Calculated properties

With DFT-PBEsol, we obtain for NiAs-type NbS in P63/mmc (+1% uniaxial strain along [1-100]) a lowest optical phonon at the zone centre (negative if imaginary) of 151.6 cm⁻¹.

Calculations on tetragonal GdVO₄ (gadolinium orthovanadate) in P4/nbm, tetragonal with HISS yield a lowest optical phonon at the zone centre (negative if imaginary) of 108.5 cm⁻¹.

Calculations on cubic HfNi₃ intermetallic in Pm3̄m, cubic (lattice parameters set to HfIr₃ values) with PET-OMat-S (machine-learned potential) yield a lowest optical phonon at the zone centre (negative if imaginary) of 96.43 cm⁻¹.

With DFT-PBEsol, we obtain for trigonal Rb₂SnCl₆ (rubidium hexachlorostannate(IV)) in P3̄m1, trigonal a lowest optical phonon at the zone centre (negative if imaginary) of 27.87 cm⁻¹, a mean electronic relative permittivity of 2.955, a long-wavelength refractive index (mean over directions) of 1.719 and a birefringence (extraordinary less ordinary index) of -0.076. In the lab, Rb2SnCl6 (Fm-3m) shows a refractive index of 1.665 (powder, at 589 nm, grain immersion in white light).

With DFT-PBEsol, we obtain for trigonal NbHf₂SiC₄ in P3m1, trigonal a lowest optical phonon at the zone centre (negative if imaginary) of 49.77 cm⁻¹.

Calculations on rhombohedral InS (indium(II) sulfide) in R3̄m, rhombohedral ((0001)-plane biaxial strain: -3%, cell clamped out of plane) with PET-OMAD-S+D3(BJ) (machine-learned potential) yield a lowest optical phonon at the zone centre (negative if imaginary) of 64.55 cm⁻¹.

With DFT (r2SCAN), we obtain for trigonal In₃Ga₅Sb₈ (indium gallium antimonide) in P3m1, trigonal a lowest optical phonon at the zone centre (negative if imaginary) of 20.67 cm⁻¹, a mean lattice thermal conductivity at 300 K of 10.73 W/(m K), a lattice thermal conductivity across the c axis at 300 K of 12.27 W/(m K), a lattice thermal conductivity along the c axis at 300 K of 7.647 W/(m K) and a mean lattice thermal conductivity at 300 K with a single isotope of each element of 10.86 W/(m K).

With MACE-MPA-0 (machine-learned potential), we obtain for B2 CoGa in Pm-3m (+2% biaxial strain in the (111) plane) a lowest optical phonon at the zone centre (negative if imaginary) of 178.0 cm⁻¹.

Calculations on orthorhombic Ti₃Pt₂PdCu₂Al in Amm2, orthorhombic with SevenNet-l3i5 (machine-learned potential) yield a lowest optical phonon at the zone centre (negative if imaginary) of 45.36 cm⁻¹.

Calculations on triclinic Cd₄Zn₂Se₂Te₃S in P1, triclinic ((100)-plane biaxial strain: +2%, cell clamped out of plane) with MACE-MPA-0 (machine-learned potential) yield a lowest optical phonon at the zone centre (negative if imaginary) of 38.80 cm⁻¹.

With DFT (r2SCAN), we obtain for rhombohedral RbAg₂RhF₆ (rubidium silver rhodium fluoride) in R3̄, rhombohedral ((112̄0) in-plane biaxial strain of +1.6%) a lowest optical phonon at the zone centre (negative if imaginary) of 60.15 cm⁻¹, a mean electronic relative permittivity of 2.812 and a long-wavelength refractive index (mean over directions) of 1.677.

Calculations on tetragonal NbRh intermetallic in P4/mmm, tetragonal (under +1.2% shear between [100] and [001]) with HISS yield a lowest optical phonon at the zone centre (negative if imaginary) of 162.4 cm⁻¹.

With DFT-PBEsol, we obtain for PbSn4Te5 in R-3m a lowest optical phonon at the zone centre (negative if imaginary) of 26.68 cm⁻¹.

With r2SCAN+D4, we obtain for monoclinic CsRb₅Au₂Br₄ (cesium rubidium gold bromide) in C2/m, monoclinic a lowest optical phonon at the zone centre (negative if imaginary) of 32.64 cm⁻¹, a mean electronic relative permittivity of 2.808 and a long-wavelength refractive index (mean over directions) of 1.676.

Calculations on In3Al2As5 in R3m (+4.5% uniaxial strain along [0001]) with DFT-PBEsol yield a lowest optical phonon at the zone centre (negative if imaginary) of 33.91 cm⁻¹.

With DFT (r2SCAN), we obtain for orthorhombic MgS₂ (magnesium sulfide) in Pnnm, orthorhombic a lowest optical phonon at the zone centre (negative if imaginary) of 91.62 cm⁻¹, a mean lattice thermal conductivity at 300 K of 12.09 W/(m K) and a mean lattice thermal conductivity at 300 K with a single isotope of each element of 12.35 W/(m K).

With DFT-PBEsol, we obtain for tetragonal ScHfCuZn intermetallic in P4mm, tetragonal a lowest optical phonon at the zone centre (negative if imaginary) of 114.0 cm⁻¹.

Calculations on rhombohedral CsRb₂Au₃Bi₂ intermetallic in R3̄m, rhombohedral with PET-OMAD-S+D3(BJ) (machine-learned potential) yield a lowest optical phonon at the zone centre (negative if imaginary) of 32.70 cm⁻¹.

With DFT (r2SCAN), we obtain for tetragonal Hg₂GeSiAs₄ in I4̄, tetragonal a lowest optical phonon at the zone centre (negative if imaginary) of 25.88 cm⁻¹.

With DFT-PBEsol, we obtain for hexagonal BaHSI in P6₃mc, hexagonal a lowest optical phonon at the zone centre (negative if imaginary) of 29.62 cm⁻¹, a mean electronic relative permittivity of 3.639, a long-wavelength refractive index (mean over directions) of 1.908 and a birefringence (extraordinary less ordinary index) of -0.048.

Calculations on tetragonal BaAu₂Sn₂ intermetallic in I4/mmm, tetragonal with AM05 (remark: doubtful: it relaxed to a cell whose proportions differ from the given one's by over 8%) yield a lowest optical phonon at the zone centre (negative if imaginary) of 43.68 cm⁻¹.

With DFT-PBEsol, we obtain for orthorhombic Ag₂ZnGeS₂Se₂ in Fmm2, orthorhombic a lowest optical phonon at the zone centre (negative if imaginary) of 36.59 cm⁻¹.

Calculations on TaPt2SSe5 in P3m1 (+0.8% biaxial strain in the (0001) plane) with r2SCAN+D3(BJ) yield a lowest optical phonon at the zone centre (negative if imaginary) of 20.54 cm⁻¹.

With DFT-PBEsol, we obtain for trigonal Sn₅Pb₄Si₃ (tin lead silicide) in P3m1, trigonal (lattice parameters set to Sn₅Ge₄Si₃ values) a lowest optical phonon at the zone centre (negative if imaginary) of -35.19 cm⁻¹.

With DFT (r2SCAN), we obtain for tetragonal In₂PBi in I4̄2d, tetragonal a lowest optical phonon at the zone centre (negative if imaginary) of 36.27 cm⁻¹.

Calculations on tetragonal Mg₃BN₃ (magnesium boronitride) in P4/mmm, tetragonal ((100) in-plane biaxial strain of +1.5%) with DFT-PBEsol yield a lowest optical phonon at the zone centre (negative if imaginary) of 143.7 cm⁻¹.

With DFT-PBEsol, we obtain for tetragonal RhCu₂Ga intermetallic in P4/mmm, tetragonal a lowest optical phonon at the zone centre (negative if imaginary) of 144.2 cm⁻¹.

Calculations on CaTeSe2 in P4mm with PET-OMat-S (machine-learned potential) yield a lowest optical phonon at the zone centre (negative if imaginary) of 13.59 cm⁻¹.

With DFT (r2SCAN), we obtain for tetragonal CaCuTeF in P4/nmm, tetragonal ((001) in-plane biaxial strain of +1.5%) a lowest optical phonon at the zone centre (negative if imaginary) of 21.09 cm⁻¹.

With DFT (r2SCAN), we obtain for tetragonal Cs₂SbOF₅ in I4mm, tetragonal (lattice parameters set to Cs₂BiOF₅ values) a lowest optical phonon at the zone centre (negative if imaginary) of 39.79 cm⁻¹, a mean electronic relative permittivity of 2.077, a long-wavelength refractive index (mean over directions) of 1.441 and a birefringence (extraordinary less ordinary index) of 0.011.

With MACE-MPA-0 (machine-learned potential), we obtain for Ba2TiSnSe6 in Fm-3m a lowest optical phonon at the zone centre (negative if imaginary) of -92.30 cm⁻¹.

Calculations on La4Pt4Bi3Sb in Imm2 with DFT-PBEsol yield a lowest optical phonon at the zone centre (negative if imaginary) of -65.10 cm⁻¹.